First-principles data

r²SCAN gives Na2CrO4 [Cmcm, #63] a magnetic moment of 0.0 μB per atom.
PBEsol predicts that GaAl2As2Sb [I-4m2, #119] has a directionally averaged hole effective mass (harmonic mean) of 0.150 m0, an isotropic shear modulus μ (Hill approximation) of 35.54 GPa, a Young's modulus E in the Hill approximation of 89.90 GPa, a second-order elastic constant C11 of 118.2 GPa and a second-order elastic constant C12 of 25.26 GPa.
LAK predicts that CrTaO2S2 [Cmmm] has a magnetic moment of 0.5 μB per atom.
PBEsol with the coupling to phonons gives La3Sn [Pm-3m, #221] a Sommerfeld constant γ of 30.62 mJ/(mol K²).
PBEsol gives NaNCO [R3m, #160] (-0.75% (0001) biaxial strain) a lowest ω_opt(Γ) (< 0 if imaginary) of 119.6 cm⁻¹.
r²SCAN predicts that hexagonal ReB2 (under an applied pressure of 4 GPa) has a resistivity ρ at 300 K of 6 μΩ cm.
r²SCAN predicts that florenskyite (TiFeP) has a magnetic moment of 0.0 μB per atom.
r²SCAN gives RbAu [Pm-3m] a decomposition energy (negative if stable) of 24 meV per atom.
PBE predicts that Ag has a N(E) within ~0.2 eV of EF of 0.271 states/eV per atom, an avg. Fermi velocity vF of 14.21 10⁵ m/s, a Drude plasma energy ħω_p averaged over directions of 9.054 eV and a ⟨ρλ⟩ (orientational average) of 8.753 10⁻¹⁶ Ω m². Measurements on Ag (Fm-3m) find a plasma energy of 8.9 eV (Drude fit to optical data).
PW91 predicts that RuPd3 [Pm-3m, #221] has a computed band gap of 0.0 eV.
PET-MAD-S 1.6 (machine-learned potential) gives Ga2AlNAs2 [I-4m2] an isotropic shear modulus μ (Hill approximation) of 51.82 GPa, a Young's modulus E in the Hill approximation of 130.7 GPa, a second-order elastic constant C11 of 170.8 GPa, a second-order elastic constant C12 of 39.06 GPa, a second-order elastic constant C13 of 65.13 GPa and a second-order elastic constant C33 of 141.4 GPa.
PBEsol predicts that NaCl-type HfC (-1% (001) biaxial strain) has an atomic volume of 12 Å³/atom.
PBEsol predicts that TmRu2Al [Fm-3m, #225] (remark: 4f moments left out) has a magnetic moment of 0.0 μB per atom.
r²SCAN+rVV10 gives Li3AgI4 [Pmn2_1, #31] a calculated density of 4.05 g/cm³, a decomposition energy (negative if stable) of 8 meV per atom and an E_coh of 2.81 eV/atom.
GFN1-xTB (tight binding) gives In2AlP2As [I-4m2] a second-order elastic constant C44 of 26.47 GPa, a Hill-averaged Poisson ratio of 0.345, an empirically predicted hardness HV of 3.431 GPa, a longitudinal sound speed in the polycrystalline material of 4.669 km s⁻¹, an aggregate shear-wave velocity VS of 2.273 km s⁻¹ and a Debye temperature derived from elastic moduli of 260.9 K.
HSE06 gives KY(CO3)2 [P312, #149] a computed band gap of 6.0 eV.
PBE gives TaWMo2 [Fm-3m] (remark: doubtful) an avg. Fermi velocity vF of 7.188 10⁵ m/s.
r²SCAN predicts that TiCd [P4/nmm, #129] (+2% (001) biaxial strain) has an atomic volume of 19 Å³/atom. Measurements on unstrained TiCd (P4/nmm) find a volume of 18.88 Å³/atom (diffraction).
r²SCAN gives Li4MgInSn4 [P4/mmm, #123] a r2SCAN resistivity of a square wire of width 8 nm at room temperature of 13.7 μΩ cm.
HSE06 gives LuOBr [Pmmn] a computed direct band gap of 5.74 eV.
r²SCAN gives Na2AgFeO3 [P2_1/c, #14] a largest local magnetic moment (spin contribution) of 3.920 Bohr magnetons.
PBEsol gives KO3Br [R3m, #160] (+1.2% (0001) biaxial strain) an atomic volume of 17 Å³/atom. Experiment gives unstrained KO3Br (R3m) a volume of 16.95 Å³/atom (diffraction).
PBE gives PbNb2S3 [P-6m2, #187] a calculated density of 6.73 g/cm³, a decomposition energy (negative if stable) of 15 meV per atom, an E_coh of 5.31 eV/atom and a DOS at the Fermi level of 0.23 per eV per atom.
PBE gives Ba2CaAu2 [Immm, #71] a calculated density of 6.64 g/cm³, a decomposition energy (negative if stable) of 38 meV per atom, an E_coh of 2.97 eV/atom and a DOS at the Fermi level of 0.95 per eV per atom.
r²SCAN gives B2 RuAl [Pm-3m] a resistivity ρ at 300 K of 7 μΩ cm. As measured, RuAl (Pm-3m) has a resistivity of 14.3 μΩ cm (polycrystal, 300 K, van der Pauw).
r²SCAN gives the point defect Cd_In (site 4 of 4) in a sheet of In4Se3S (6.25% Cd doping) a total spin moment per cell of 1 Bohr magnetons and a largest local magnetic moment (spin contribution) of 0.139 Bohr magnetons.
HSE06 predicts that LuAsO4 [I41/a] has a magnetic moment of 0.0 μB per atom.
PBEsol predicts that antifluorite K2Se has a lowest ω_opt(Γ) (< 0 if imaginary) of 122.0 cm⁻¹, an average lattice thermal conductivity at room temperature of 2.872 W/m-K and an average lattice thermal conductivity of the isotopically pure crystal at room temperature of 2.905 W/m-K.
HSE06 gives Hg3GeF6 [Cmmm] a computed band gap of 2.0 eV.
r²SCAN gives MgCuGa [P-62m, #189] a computed band gap of 0.0 eV.
r²SCAN predicts that MgCu2Si [P6_3/mmc, #194] has an atomic volume of 14 Å³/atom.
r²SCAN predicts that LiH2PO4 [Cc, #9] has a magnetic moment of 0.0 μB per atom.